## tetragonal La2IrPdAu [P4/nmm]
DFT-r2SCAN results
elastic constant C11: 117 GPa
elastic constant C12: 76.9 GPa
elastic constant C13: 64.7 GPa
elastic constant C33: 148 GPa
elastic constant C44: 27.6 GPa
elastic constant C66: 44.8 GPa

## tetragonal SnGeP2 [I-42d]
DFT (LDA) results
lowest optical phonon frequency at Γ (imaginary shown as negative): 61.54 cm^-1

## orthorhombic Sr7LaTi2V6O24 [Amm2]
DFT-r2SCAN results
heat of formation: -3.2 eV/atom

## rhombohedral Nb4Re [R-3m]
DFT-r2SCAN results
Nb–Nb nearest-neighbor distance: 2.76 angstrom
dNN(Nb–Re): 2.78 angstrom

## monoclinic CaV2O6 [C2/m]
DFT-PBE results
remark: it relaxed far from the starting structure
ε∞: 3.74

## tetragonal MnIn5 [I4/mcm]
DFT-r2SCAN results
mean atomic volume: 24 A^3/atom

## face-centered cubic K
DFT-r2SCAN results
bare intraband plasma frequency ħω_p: 4.24 eV
energy of the lowest-lying plasmon: 3.78 eV
plasmonic figure of merit −ε′/ε″ at 633 nm: 12
solar absorptance αs (opaque): 8 %
luminous transmittance of a 10 nm thick film: 94 %
interband ε2 averaged over 800–2500 nm: 0.01
lab value: K (Im-3m): plasma energy 3.94 eV (from optical plasma edge, core polarisation neglected)

## Ba5La [Cm]
DFT-r2SCAN results
Js: 0.027 T
DOS spin polarization at EF: 43 %

## Sc3Co2Ge3 [Cmcm]
DFT-r2SCAN results
imaginary part of the interband dielectric function at 0.5 eV: 33
imaginary part of the interband dielectric function at 0.75 eV: 27
imaginary part of the interband dielectric function at 1 eV: 33
imaginary part of the interband dielectric function at 1.25 eV: 25
imaginary part of the interband dielectric function at 1.5 eV: 25
imaginary part of the interband dielectric function at 2 eV: 17

## monoclinic Ba3FeGe5O14 [C2]
r2SCAN+U results
calculated direct band gap: 1.40 eV

## tetragonal Ra4PbO5 [I4]
r2SCAN shifted to the HSE06 gap results
ordinary index no at 589 nm (E ⊥ c): 2.21
c-axis refractive index at 589 nm: 2.14

## rhombohedral YWN3 [R3c], -3% [11-20] uniaxial strain, lateral dimensions fixed
DFT-r2SCAN results
ΔE vs. the undeformed cell: 13.94 meV/atom
stress along the uniaxial loading direction (positive for tension): -12.48 GPa

## LaCu4In2 [I4/mmm]
DFT-PBEsol results
remark: doubtful: two programs disagree under PBEsol
lowest optical phonon frequency at Γ (imaginary shown as negative): 12.47 cm^-1

## trigonal MgHgS2 [P3m1]
DFT-PBEsol results
remark: without LO-TO splitting
ω_max(Γ): 329 cm^-1

## LaRhSi [P213]
DFT-r2SCAN results
mean atomic volume: 22 A^3/atom

## NiPtCuAl3 [Pmm2], at 5 GPa
AM05 results
calculated Eg: 0.0 eV

## cubic BaCa3O4 [Pm-3m], using the SrCa3O4 cell parameters
DFT-HSE06 results
calculated Eg: 3.5 eV

## rhombohedral GdScO2 [R-3m]
DFT-r2SCAN results
∂Eg/∂p: 0.7 meV/GPa
calculated slope of Eg versus the natural logarithm of volume: -0.09 eV
calculated aV (lowest direct gap): -0.36 eV
d(log moment)/d(log volume): 0.02
bulk modulus under hydrostatic loading: 117 GPa

## orthorhombic Cr2MoCo5 [Cmmm]
SevenNet-0 (machine-learned potential) results
mean atomic volume: 11 A^3/atom

## orthorhombic Ca3Cu2 [Cmc2_1]
r2SCAN+rVV10 results
C_abs/V of a small sphere in water (400–700 nm): 51 μm²/μm³
C_abs/V of a small sphere in water (700–1350 nm): 4.7 μm²/μm³

## monoclinic C7H6ClN5 [P2_1/c]
r2SCAN+rVV10 results
mean atomic volume: 11 A^3/atom

## monoclinic SiBCNH3Cl5 [P2_1/m]
r2SCAN+rVV10 results
principal EFG component Vzz at the Si site: -3.36 ×10²¹ V/m²
EFG asymmetry parameter η at the Si site: 0.44
principal EFG component Vzz at the B site: 2.09 ×10²¹ V/m²
EFG asymmetry parameter η at the B site: 0.87
unsigned quadrupole coupling constant (QCC) of B: 2.05 MHz
position of the highest-frequency peak in the boron NQR spectrum: 1.15 MHz

## orthorhombic CsBiHgTe3 [Cmcm]
r2SCAN shifted to the HSE06 gap + SOC results
calculated absorption onset relative to the band gap: 0.37 eV
absorption threshold for vertical transitions at α = 10 μm⁻¹: 1.31 eV
direct absorption coefficient at 589 nm: 35 per μm
theoretical maximum power conversion efficiency of a 0.5 μm thick solar cell from direct absorption: 13.8 %

## K4OBr2 [I4/mmm], holes
HSE06 + SOC results
Seebeck coefficient at 300 K and a carrier concentration of 1e+18 cm⁻³: 713 μV K⁻¹
Seebeck coefficient at 300 K and a carrier concentration of 1e+19 cm⁻³: 514 μV K⁻¹
Seebeck coefficient at 300 K and a carrier concentration of 1e+20 cm⁻³: 317 μV K⁻¹
Seebeck coefficient at 300 K and a carrier concentration of 1e+21 cm⁻³: 129 μV K⁻¹

## triclinic Pr6RuBr10(001) [P-1], terminated by Br over Br, Br and Pr, from the bulk band edges
DFT-HSE06 results
remark: 4f levels left out
surface ionization potential: 4.2 eV

## Ca2NiIr4P3 [P-4m2]
DFT-r2SCAN results
rigidity modulus: 60.2 GPa
tensile modulus: 163 GPa
Poisson's ratio: 0.35
mass per unit volume: 10.4 g/cm³
bulk modulus under hydrostatic loading: 183 GPa
universal elastic anisotropy (AU): 0.64

## monoclinic Cu3Fe(PO4)4 [Pm]
r2SCAN+U results
mass per unit volume: 3.50 g/cm³

## triclinic C22H38F6MnN8O4P [P-1]
r2SCAN+rVV10 results
dNN(H–O): 1.01 angstrom
dNN(N–H): 1.01 angstrom
dNN(H–C): 1.08 angstrom
dNN(N–C): 1.32 angstrom
dNN(N–O): 1.34 angstrom
dNN(P–F): 1.61 angstrom

## hexagonal Sc3CoAl3Sn2 [P-62m]
DFT-PBEsol results
remark: without LO-TO splitting
ω_max(Γ): 373 cm^-1

## orthorhombic Ba3PaF10 [Cmcm]
DFT-r2SCAN results
mean atomic volume: 17 A^3/atom

## Ni2B [I4/mcm]
vdW-DF3-opt2 results
mean atomic volume: 9 A^3/atom
lab value: volume 8.82 Å³/atom (diffraction)

## Ba2CaTe3 [P-3m1]
vdW-DF-cx results
remark: without LO-TO splitting
ω_max(Γ): 187 cm^-1